Computed values

G0W0 with the Wannier-Mott model (from r²SCAN) run on LiGaSe2 [Pna21] (remark: with the binding by the Wannier-Mott model) finished: calculated Eg^opt (G0W0+BSE) = 3.69 eV, lowest direct excitonic transition energy from G₀W₀ and the Bethe–Salpeter equation = 3.69 eV; vs lab value: band gap = 3.66 eV (at 80 K, from the optical absorption edge, on a single crystal)